HSE06 hybrid DFT predicts that CdSb₂ (P4₁2₁2, no. 92) has a calculated electronic band gap of 1.20 eV.
r2SCAN+rVV10 gives C₇H₄CuNS₂ (I4̄, no. 82) an average volume per atom of 12.4 A^3/atom.
r2SCAN meta-GGA predicts that MgZrPtAg (F4̄3m, no. 216) has a Fermi-level density of states g(EF) in the presence of SOC of 0.62 per eV per atom.
r2SCAN with hybrid band edges predicts that amorphous La0.9Ti0.1O1.55 on 4H-SiC (remark: a learned potential made the glass; this method failed a lab check: barrier for electrons) has a conduction band discontinuity ΔEc (positive if higher in the insulator) of 0.043 eV.
HSE06 hybrid DFT predicts that Li(NH₃)₂Cl (C2/c, no. 15) has a calculated minimum direct energy gap of 5.46 eV and a bandgap calculated with spin–orbit coupling (SOC) of 5.33 eV.
MACE-MPA-0 (machine-learned potential) gives RuAgO₄ (I4̄, no. 82) an average volume per atom of 20.1 A^3/atom.
r2SCAN with HSE06 band edges gives Ta₅Si₃ in contact with Si(100), with segregated Ba (remark: this method failed its lab check) an n-type Schottky barrier of 0.24 eV and a p-type Schottky barrier of 0.88 eV.
r2SCAN+DMFT at 600 K with a fixed double counting gives ThCr₂Ge₂ (I4/mmm, no. 139) (double counting: fixed, bands: r2scan, kelvin: 600) a minimum of the magnetic-ion character at the VBM and at the CBM (DMFT, 0 if gapless or if the gap is set by a wide band) of 0.00 %.
r2SCAN meta-GGA gives VAuGa (P4/nmm, no. 129) an average partial charge on vanadium by Bader partitioning of 0.47 e, an average partial charge on gold by Bader partitioning of -0.56 e and an average partial charge on gallium by Bader partitioning of 0.09 e.
r2SCAN meta-GGA gives CuInSiS₄ (I4̄, no. 82) ((001) biaxial strain, ε = -0.5%) an average volume per atom of 21.7 A^3/atom.
r2SCAN meta-GGA predicts that MgZr₃Co₂ (P4/mmm, no. 123) has an average partial charge on magnesium by Bader partitioning of 1.19 e, an average partial charge on zirconium by Bader partitioning of 0.60 e and an average partial charge on cobalt by Bader partitioning of -1.50 e.
r2SCAN meta-GGA gives BiPd₂Te₃ (P3̄m1, no. 164) a density of 8.67 g/cm3, a formation energy ΔEcp relative to the most competing phases of 19 meV per atom, an energy of cohesion of 3.20 eV atom⁻¹ and a density of states at the Fermi level of 0.52 per eV per atom.
DFT (PBEsol) predicts that RhNi4 (I4/mmm) (+1% biaxial strain in the (001) plane) has a lattice constant a of 2.559 Å, a lattice constant c of 17.13 Å, a density of 9.998 g/cm3, a nearest-neighbor distance averaged over all atoms of 2.466 Å, a minimum first-shell coordination distance d_min of Ni of 2.434 Å and a longest Ni–X distance (X = first-shell neighbor) of 2.563 Å.
r2SCAN meta-GGA gives CsNa₂Cl₃·2H₂O (C2/c, no. 15) a mean vibrational wavenumber of the Cs sublattice of 53 cm-1, a mean vibrational wavenumber of the Na sublattice of 164 cm-1, a mean vibrational wavenumber of the O sublattice of 359 cm-1, a mean vibrational wavenumber of the H sublattice of 1660 cm-1 and a mean vibrational wavenumber of the Cl sublattice of 124 cm-1.
rVV10 predicts that ZrWS₂Te₂ (P3m1, no. 156) has an electronic density of states near the Fermi level (within about 0.2 eV) of 0.443 states/eV per atom, a shear modulus (VRH average) of 9.60 GPa, an E_VRH of 26.63 GPa, an elastic constant C11 of 71.67 GPa, an elastic constant C12 of 55.93 GPa and an elastic constant C13 of 19.84 GPa.
r2SCAN+U shifted to the HSE06 gap predicts that Mn3Sb(PO4)4 (Pm) has a refractive index for 589 nm light polarised parallel to the b-axis of 1.74, an index of refraction at 589 nm along a principal axis tilted 36° from a of 1.86 and an index of refraction at 589 nm for light polarized 37° from the c-axis of 2.11.
r2SCAN+rVV10 predicts that C₂₀H₃₉N₅O₇ (P1, no. 1) has an average partial charge on carbon by Bader partitioning of 0.54 e, an average partial charge on hydrogen by Bader partitioning of 0.10 e, an average partial charge on oxygen by Bader partitioning of -1.26 e and an average partial charge on nitrogen by Bader partitioning of -1.23 e.
DFT-LDA predicts that a 2D slab of tantalum ditelluride (P6̄m2, no. 187) (thickness 1 layer) has a cleavage energy of 0.48 J/m².
HSE06 hybrid DFT gives strontium bismuth titanate (Cmcm, no. 63) an average volume per atom of 12.5 A^3/atom.
r2SCAN meta-GGA gives La₃MgN₃ (P4/mmm, no. 123) a resistivity–mean free path product along the worst axis of 36.9 ×10⁻¹⁶ Ω m² and a spin polarization of the current of -33 %.
r2SCAN meta-GGA gives ScAl2GeNO (R-3m) an average volume per atom of 13.9 A^3/atom.
HSE06 hybrid DFT predicts that CsLuCdTe₃ (Cmcm, no. 63) has an electronic dielectric constant of 5.68, a lowest Γ-point optical vibrational wavenumber of 27 cm-1 and a maximum zone-center phonon frequency with LO-TO splitting of 175 cm-1.
r2SCAN meta-GGA gives PbPa₂O₆ (P3̄m1, no. 164) (calculated at 300 K) a median mean free path of heat carriers of 5.7 nm, a median vg of heat-carrying phonons of 2.2 km/s and a median τph (heat carriers) of 3.1 ps.
rVV10 gives Sc2In2Se5S (Cm) a ΔHf of -1.10 eV atom⁻¹.
r2SCAN+rVV10 predicts that C₁₁H₂₁AlO₆ (P1̄, no. 2) has a distance between the nearest hydrogen and carbon atoms of 1.09 Å, a distance between the nearest carbon and oxygen atoms of 1.21 Å and a distance between the nearest aluminum and oxygen atoms of 1.87 Å.
r2SCAN+U+rVV10 predicts that NaHgMnCl₆ (C2/c, no. 15) has a Weiss constant θ of -1.3 K.
HSE06 hybrid DFT predicts that gallium tantalate (Pbcn, no. 60) has a calculated electronic band gap of 4.66 eV. As measured, GaTaO4 (P2/c) has a band gap of 4.61 eV (powder, diffuse reflectance).
r2SCAN meta-GGA predicts that La₄CuNiO₈ (C2/m, no. 12) has a TN of 268 K, a mean-field ordering temperature of 559 K, a Weiss constant θ of -343 K, a magnon bandwidth W of 506 meV, a maximum magnon velocity v_max of 89 km/s and a slowest spin-wave velocity vsw of 0.50 km/s.
r2SCAN+U predicts that Ba₂La₂NiTe₂O₁₂ (R3̄, no. 148) has an elastic constant C11 of 212 GPa, an elastic constant C12 of 84.0 GPa, an elastic constant C13 of 61.1 GPa, an elastic constant C33 of 157 GPa, an elastic constant C44 of 50.5 GPa and an elastic constant C14 of 13.1 GPa.
r2SCAN meta-GGA gives Hf3ZrO8 (I-42m) a Pugh's ratio B/G of 3.12, a vl of 5.47 km/s, a transverse elastic wave velocity vt of 2.59 km/s, an average elastic wave velocity vm of 2.92 km/s, a Debye temp. of 389 K and a minimum lattice thermal conductivity of 1.2 W m⁻¹ K⁻¹.
r2SCAN meta-GGA gives Ni₂PdGa₂ (P4/mbm, no. 127) a distance between the nearest nickel and gallium atoms of 2.41 Å and a distance between the nearest palladium and gallium atoms of 2.59 Å.
r2SCAN with the gap of HSE06, with independent particles predicts that GeSbSe₃ (R3̄, no. 148) has a k_film(365 nm) of 2.24 and a film n at 365 nm of 3.80.